When cubic InPd2Hf (Fm-3m) is calculated with PET-OMAD-S (machine-learned potential), the incompressibility is 151 GPa.
When AuCu3-type Pt3Y (+2% (001) biaxial strain) is calculated with PET-OMAD-S (machine-learned potential), the lowest zone-centre optic mode frequency (negative when imaginary) is 107.2 cm-1.
We ran r2SCAN+rVV10 on tetragonal Au2SrGeS4 (P-421c) and found that its magnetic moment is 0.00 Bohr magnetons per atom.
When monoclinic TaCrF8 (C2/c) is calculated with r2SCAN+U (remark: the magnetic order is undecided), the maximum magnetic moment on an individual atom is 2.42 μ_B, the μ_0M_s is 0.20 T and the energy by which FM order is favored over the best competing order is 0.0 meV per magnetic atom.
When trigonal HgLuNaF6 (P-3) is calculated with PBE0, the calculated electronic band gap is 6.13 eV.
When rock-salt zinc oxide (Fm-3m) (12 GPa) is calculated with DFT-LDA, the volume per atom is 8.9 A^3/atom. Experiment gives ZnO (P63mc) at ambient pressure a volume of 11.90 Å³/atom (293 K, diffraction).
When hexagonal PtLaP (P63/mmc) is calculated with r2SCAN+rVV10, the magnetic moment is 0.00 Bohr magnetons per atom.
When Ga substituting for Ni (site 3 of 3) in Rb4Pd3Ni3S8 (C2) (1 in 6) is calculated with PBE0, the calculated width of the largest electronic gap close to EF is 2.059 eV, the calculated occupied-unoccupied gap is 2.059 eV, the net magnetic moment of the simulation cell (spin only) is 1 μ_B and the highest spin moment of any atom is 0.883 μ_B.